Experiment gives Mn3O4 (I41/amd) a saturation moment per atom of 0.2643 μB (spinel, single crystal, magnetometry). At the DFT-HSE06 level, trimanganese tetroxide (Mn₃O₄) in I4₁/amd, tetragonal shows a net magnetic moment of 0.0 μB per atom.
According to DFT-r2SCAN, La₈YMg₂ in C2/m, monoclinic has a net magnetic moment of 0.0 μB per atom.